Simulation summary

formula & space group & case & functional & remark & result & experiment \\
\hline
monoclinic CuNb$_{13}$O$_{33}$ & C2/m, monoclinic & Cu-on-Nb antisite, site 4i at 0.14 0 0.97 & r2SCAN with HSE06 band edges & further charges may be stable; By its imaginary polar vibration the perfect crystal would distort at 0 K, and these numbers are for the undistorted form & luminescence band width at 300 K for capture of an electron by the defect with charge -2 0.54 eV & - \\
orthorhombic Ag$_3$CuSe$_2$ & Ibam, orthorhombic & - & DFT-r2SCAN & - & theoretical direct band gap 1.01 eV & - \\
Bi$_2$GeTe$_4$(0001) [R-3m]/GeO$_2$(100) [P4$_2$/mnm] & - & - & r2SCAN+rVV10 with HSE06 band edges & - & valence-band edge of Bi$_2$GeTe$_4$ above that of GeO$_2$ 3.78 eV & - \\
tetragonal CdYSn$_2$ & P4/mmm, tetragonal & - & DFT-HSE06 & - & minimum optical phonon frequency ω$_{min}$ at the Γ point (imaginary modes negative) 79.58 cm^-1 & - \\
AgZn3GaS5 & P1 & holes & r2SCAN + spin-orbit coupling & - & thermopower S with 1e+18 carriers/cm³ at 600 K 690 uV/K; thermopower S with 1e+19 carriers/cm³ at 600 K 492 uV/K; thermopower S with 1e+20 carriers/cm³ at 600 K 297 uV/K; thermopower S with 1e+21 carriers/cm³ at 600 K 122 uV/K & - \\
PbAt$_2$ & - & 2D form, two layers, turned 180°, At over At & HISS+SOC & - & theoretical E$_g$ (direct) 1.361 eV & - \\
monoclinic NaAsS$_2$(001) & C2/c, monoclinic & 13.7 Å film & DFT-r2SCAN & - & surface EA 3.89 eV & - \\
tetragonal VRh$_6$Ge & P4/mmm, tetragonal & - & DFT-r2SCAN & - & unscreened free-carrier plasma energy ħω_p 4.76 eV; first (lowest) plasmon energy 23.06 eV; −ε′/ε″ (633 nm) 0.28; α$_s$ (opaque sample) 29 %; fraction of daylight transmitted by a 10-nm-thick film 7 %; hyperbolic window width 0.00 eV & - \\
Sn3Ge2Si3 & P3m1 & at 2 GPa & DFT-r2SCAN & - & DOS within ~0.2 eV of E$_F$ 0.150 states/eV per atom & - \\
tetragonal YPd$_6$Sb & P4/mmm, tetragonal & +2.4% uniaxial strain along [001], other dimensions held & DFT-r2SCAN & - & ⟨d$_{NN}$⟩ 2.842 angstrom; distance from yttrium to the closest atom in its first coordination shell 2.855 angstrom; longest Y–X distance (X = first-shell neighbor) 2.924 angstrom & - \\
tetragonal Hf$_2$FePdCu$_2$Al$_2$ & P-4m2, tetragonal & - & DFT-r2SCAN & - & second-order elastic constant C$_{11}$ 235 GPa; second-order elastic constant C$_{12}$ 88.4 GPa; second-order elastic constant C$_{13}$ 128 GPa; second-order elastic constant C$_{33}$ 199 GPa; second-order elastic constant C$_{44}$ 73.6 GPa; second-order elastic constant C$_{66}$ 37.8 GPa & - \\
orthorhombic NbAsS & Immm, orthorhombic & - & PET-MAD-S 1.6 (machine-learned potential) & - & G$_{VRH}$ 67.63 GPa; E$_{Hill}$ 169.7 GPa; polycrystalline Poisson's ratio ν (Hill average) 0.255; longitudinal sound velocity v$_l$ (polycrystalline) 5.725 km s⁻¹; speed of sound (shear waves, polycrystal) 3.285 km s⁻¹; Θ$_D$ (elastic) 417.2 K & - \\
rhombohedral Ba$_2$AmTaO$_6$ & R-3, rhombohedral & - & DFT-r2SCAN & - & modulus of the Am atomic spin moment with SO coupling 5.16 Bohr magnetons; total spin magnetization with SOC 5.82 μB per formula unit & - \\
Si9P4S12 & P-43m & no spin & DFT-HSE06 & - & theoretical direct band gap 3.96 eV; theoretical density 1.09 g cm⁻³ & - \\
argyrodite-type Ag$_7$TaS$_6$ & Pc, monoclinic & Ag-on-Ta antisite, in the growth that favours it most & r2SCAN with HSE06 band edges & - & defect formation energy ΔH$_D$,q (q = -4, E$_F$ = E$_V$) 7.44 eV & - \\
tetragonal ordered ZnGe$_{0.5}$Si$_{0.5}$N$_2$ & I-42m, tetragonal & - & PET-OMat-S (machine-learned potential) & without LO-TO splitting & maximum zone-center phonon frequency (no LO-TO splitting) 758 cm^-1 & - \\
SrCaLa2In4 & R-3m & - & DFT-r2SCAN & - & resistivity–mean free path product along the worst axis 17.5 ×10⁻¹⁶ Ω m² & - \\
trigonal BaVTeO$_6$ & P-31c, trigonal & - & DFT-r2SCAN & - & closest V–O contact distance 1.93 angstrom; closest Te–O contact distance 1.94 angstrom; closest Ba–O contact distance 2.72 angstrom & - \\
tetragonal Zn$_2$TiO$_4$(110) & I-42d, tetragonal & - & r2SCAN+rVV10 & about 1.4 eV less on a face of like energy & surface electron affinity χ from a semilocal functional 4.80 eV; surface ionization energy (IE) calculated with a semilocal XC functional 8.52 eV & - \\
monoclinic FrSi(P$_2$O$_7$)F & P2$_1$, monoclinic & - & DFT-r2SCAN & - & convex hull distance ΔE$_{hull}$ 0.0 meV/atom; theoretical density 4.12 g cm⁻³; formation energy per atom including spin-orbit coupling -2.635 eV atom⁻¹ & - \\
ZrTe$_3$(10-1) [P2$_1$/m]/GaN(110) [F-43m] contact & - & - & r2SCAN+rVV10 with HSE06 band edges & this method failed a lab check: a barrier's change between two metals on one substrate & n-type SBH 1.24 eV; p-type SBH 1.76 eV & - \\
hexagonal Sc$_5$Pb$_3$ & P6$_3$/mcm, hexagonal & - & optB88-vdW & - & net magnetization 0.00 Bohr magnetons per atom & - \\
monoclinic Y$_4$CoGa & C2/c, monoclinic & - & DFT-r2SCAN & - & second-order elastic constant C$_{11}$ 102 GPa; second-order elastic constant C$_{12}$ 21.2 GPa; second-order elastic constant C$_{13}$ 18.1 GPa; second-order elastic constant C$_{22}$ 91.4 GPa; second-order elastic constant C$_{23}$ 32.9 GPa; second-order elastic constant C$_{33}$ 103 GPa & - \\
triclinic Ca$_8$Cr$_3$RhV$_4$O$_{24}$ & P-1, triclinic & - & a learned potential, harmonic, on a structure that the potential relaxed and DFT didn't & - & minimum optical mode frequency at Γ from a machine-learning force field (MLFF, imaginary modes negative) 83 cm^-1; ML-potential frequency of the top Gamma-point phonon excluding the LO shift 778 cm^-1; lowest phonon frequency at cell-doubling wavevectors from a machine-learning potential (negative if imaginary) 76 cm^-1; MLIP minimum phonon frequency ω$_{min}$ (negative if imaginary, otherwise 0) 0 cm^-1; maximum phonon frequency (machine-learning potential) 782 cm^-1; average vibrational frequency calculated with a machine-learned force field 360 cm^-1 & - \\
FeSi-type PdAl(210) & - & - & DFT-r2SCAN & - & surface energy per unit area 1.83 J m⁻² & - \\
Pm-3m FeRh(100) on Pca21 PtGeSe(010) & - & - & r2SCAN+rVV10 & this method failed a lab check: work of separation & W$_{sep}$ 2.10 J m⁻² & - \\
alpha-CdP$_2$ & - & - & GLLB-SC & - & theoretical E$_g$ (direct) 2.673 eV & CdP2 (P43212): band gap = 2.02 eV (single crystal, 293 K) \\
hexagonal CaAgP & P-62m, hexagonal & - & DFT-r2SCAN & - & ε$_2$^inter(0.5 eV) 1.3; ε$_2$^inter(0.75 eV) 1.2; ε$_2$^inter(1 eV) 1.5; ε$_2$^inter(1.25 eV) 1.9; ε$_2$^inter(1.5 eV) 2.7; ε$_2$^inter(2 eV) 5.4 & - \\
Cu$_2$HgSiTe$_4$(110) [I-42m]/Cs$_2$SnCl$_6$(110) [Fm-3m] stack & - & - & r2SCAN+rVV10 & - & W$_{sep}$ 0.189 J m⁻²; closest atomic contact across the interface 2.26 angstrom; interfacial dipole shift 0.474 eV & - \\
tetragonal NbAgAu$_4$ & P4/mmm, tetragonal & - & DFT-r2SCAN & - & K$_0$ 150 GPa & - \\
monoclinic CuFeAu$_2$O$_6$ & C2/c, monoclinic & - & r2SCAN+U & - & K$_0$ 140 GPa & - \\
orthorhombic LaAg & Cmcm, orthorhombic & - & DFT-r2SCAN & - & average La Bader charge 1.24 e; average Ag Bader charge -1.24 e & - \\